r2SCAN+U gives Rb2MnO3 (Cmcm) a number of electrons in occupied 4p states per Rb atom of 5.9, a centre of gravity of the occupied Rb 4p states with respect to the top of the valence band of -10.66 eV, a number of electrons in occupied 3d states per Mn atom of 4.9, a centre of gravity of the occupied Mn 3d states with respect to the top of the valence band of -3.75 eV, a number of electrons in occupied 2p states per O atom of 5.1 and a centre of gravity of the occupied O 2p states with respect to the top of the valence band of -2.60 eV.
r2SCAN+rVV10 predicts that Rb3LaCl6 (R-3) has a ΔE_hull of 68 meV per atom, a cohesive energy Ec of 3.95 eV per atom and a crystal density of 2.74 g/cc.
DFT-r2SCAN predicts that La2Pd6Si (R-3m) has a PDOS(EF) of lanthanum 5d orbitals per eV per atom of La of 0.55, a PDOS(EF) of lanthanum 4f orbitals per eV per atom of La of 0.052, a PDOS(EF) of palladium 4d orbitals per eV per atom of Pd of 0.15 and a PDOS(EF) of silicon 3p orbitals per eV per atom of Si of 0.46.
HSE06+SOC gives holes in Na2ZrSe3 (C2/m) a maximum PF/τ at 600 K with a Seebeck coefficient of at least 100 μV/K in magnitude of 16 ×10¹⁰ W/(m K² s).
revPBE+D3 gives K2Si2O5 (Cc) a V/N of 15.3 Å³ per atom. Experiment gives it a volume of 15.15 Å³/atom (150 K, diffraction).
DFT-r2SCAN predicts that Ca8Ga2Al (C2/m) has a V/N of 31.3 Å³ per atom.
DFT-r2SCAN predicts that Bi2Cu5B4O14 (P-1) (at 300 K) has a median velocity of the phonons responsible for heat conduction of 2.0 km/s.
r2SCAN+rVV10 with HSE06 band edges gives Cl vacancy in TaI2Cl2 (Immm) (in equilibrium with the phases into which the crystal would decompose) a defect formation energy at the valence band maximum (q = +1) of -0.08 eV and a defect formation energy at the valence band maximum (q = 0) of 1.29 eV.